DFT results

Compound & Symmetry & System & Functional & Remark & Calculated energy band gap [eV] & measured \\
\hline
rhombohedral Ac$_{2}$SnAt$_{2}$ & R$\bar{3}$m & - & HSE06 & - & 0.7 & - \\
trigonal SrGaPO & P3m1 & keeping the BaGaPO lattice & HSE06 & - & 2.3 & - \\
rhombohedral MnPt$_{3}$O$_{8}$ & R$\bar{3}$m & - & HSEsol & not the ground state & 2.5 & - \\
hexagonal Ti$_{2}$GaN & P6$_{3}$/mmc & - & GGA-PBEsol & - & 0.0 & - \\
monoclinic Rb$_{3}$SmHo$_{2}$Te$_{6}$ & C2/m & - & HSE06 & 4f levels left out & 1.9 & - \\
orthorhombic V$_{2}$MoSn & Ama2 & under biaxial strain of +1.5% in the (010) plane & GGA-PBEsol & - & 0.0 & - \\
BaSr2Y4O9 & R3 & - & GGA-PBEsol & - & 3.7 & - \\
tetragonal AuAl (101) surface & P4/nmm & 8.8 Å slab & HSE06 & - & 0.0 & bulk AuAl (phase not stated): band gap = 0 eV (metallic, no gap) \\
Cr₂Na₂S₆U & #12 & - & HSE06 & - & 1.8 & - \\
Ni4Cu3Zn & I4/mmm & (100) surface, 7.9 Å film & HISS & - & 0.0 & - \\
trigonal ordered Hg$_{0.5}$Zn$_{0.5}$Te & P3m1 & - & HSE06 & - & 0.9 & - \\
monoclinic Fe$_{2}$InO$_{4}$ & P2/c & - & r²SCAN & - & 0.3 & - \\
orthorhombic Ce$_{2}$N$_{2}$Cl$_{5}$ & Cmmm & at p = 1 GPa & GGA-PBEsol & - & 0.0 & - \\
tetragonal LiGa$_{3}$As$_{2}$Se$_{2}$ & P$\bar{4}$m2 & - & DD-r2SCANH with spin-orbit coupling & - & 1.8 & - \\
tetragonal AgAuGa$_{2}$Se$_{4}$ & I$\bar{4}$ & [100] axis strained uniaxially by +1.5% & r2SCANh & - & 0.8 & - \\
monoclinic HfZr$_{2}$TiTe$_{8}$ & P2/m & at p = 8 GPa & HSE06+D3(BJ) & - & 0.0 & - \\
orthorhombic Mg$_{5}$Au$_{3}$ & Cmmm & - & GGA-PBEsol & - & 0.0 & - \\
MgCr2O4 & Fd-3m & - & PBEsol+DMFT & not the ground state & 2.8 & MgCr2O4 (Fd-3m): band gap = 2.98 eV (nanostructure) \\
Sr2CaAu6 & P6/mmm & - & HSE06 & - & 0.0 & - \\
rhombohedral Y$_{3}$FeCo$_{6}$Ni$_{2}$ & R$\bar{3}$m & - & r²SCAN & - & 0.0 & - \\
W3MoTe8 & P-6m2 & - & MN12-SX & - & 1.2 & - \\
cubic BN (boron nitride) & F$\bar{4}$3m & - & r2SCAN+rVV10 & - & 4.9 & band gap = 6.17 eV (cubic, single crystal, indirect, derived from free exciton emission, cathodoluminescence) \\
monoclinic Sb$_{3}$AsTe$_{6}$ & P2$_{1}$/m & - & HSE06 & - & 0.4 & - \\
orthorhombic MoWAl & Fmm2 & keeping the TiWAl lattice & GGA-PBEsol & - & 0.0 & - \\
monoclinic Hg$_{2}$Ge$_{2}$Sb$_{3}$As & C2 & - & r2SCAN+rVV10 & - & 0.0 & - \\
trigonal PdCrIrO$_{6}$ & P$\bar{3}$1c & - & r²SCAN & - & 0.0 & - \\
Mg2CoH4 & Cmcm & - & r²SCAN & - & 0.7 & - \\
tetragonal Ca$_{2}$FePt$_{3}$Ge$_{4}$ & P$\bar{4}$m2 & - & r²SCAN & - & 0.0 & - \\
VMnGa & I4mm & -1.5% uniaxial strain along [001] & HSE06 & - & 0.0 & - \\
tetragonal ordered CdSe$_{0.5}$Te$_{0.5}$ & I$\bar{4}$2d & - & LDA & - & 0.4 & - \\
V2CoIrSi2 & P-4m2 & -2% uniaxial strain along [110] & B1WC & - & 1.0 & - \\
NaYSeTe & I212121 & - & HSE06 & - & 3.1 & - \\